DFT results

formula  space group  case  lab value  functional  remark  result
MgW4O12  P1  -  -  r2SCAN+U  -  W 5d partial density of states at the Fermi level per eV per W atom 0.31; O 2p partial density of states at the Fermi level per eV per O atom 0.025
Mo$_2$Tl$_3$LiO$_8$  P6$_3$mc, No. 186  -  -  DFT (r2SCAN)  signs depend on the cell's orientation  d31 coefficient for second-harmonic generation -1.80 pm/V; d33 coefficient for second-harmonic generation 0.12 pm/V
Cd$_3$Se$_3$O$_{10}$  P2$_1$, No. 4  -  band gap 4.39 eV (298 K, UV-vis diffuse reflectance)  hybrid DFT (HSE06)  -  computed band gap E$_g$ 5.0 eV
WMoIrCo  Pmmm  +1.2% biaxial strain in the (001) plane  -  DFT (PBEsol)  -  mean density of states in a window of roughly ±0.2 eV centred on E$_F$ 0.544 states/eV per atom; Fermi-surface average of v$_F$ 5.844 10⁵ m/s; strain energy per atom 6.563 meV per atom; mean in-plane stress (negative in compression) 6.392 GPa
CaCd2Cl6  R3  -  -  r2SCAN+SOC  -  E$_g$ (r2SCAN+SOC) 4.27 eV
Cd$_2$GaZr  I4/mmm, No. 139  -  -  DFT (PBEsol)  -  E$_f$ -0.2 eV/atom
YZnSn2  -  (100) film, about 9 Å thick, with Si for the outermost Sn  -  DFT (PBEsol)  -  mean density of states in a window of roughly ±0.2 eV centred on E$_F$ 0.433 states/eV per atom
Au$_5$Cu$_4$ (1 1 0)  I4/mmm, No. 139  -  -  DFT (r2SCAN)  -  surface formation energy 1.1 J/m^2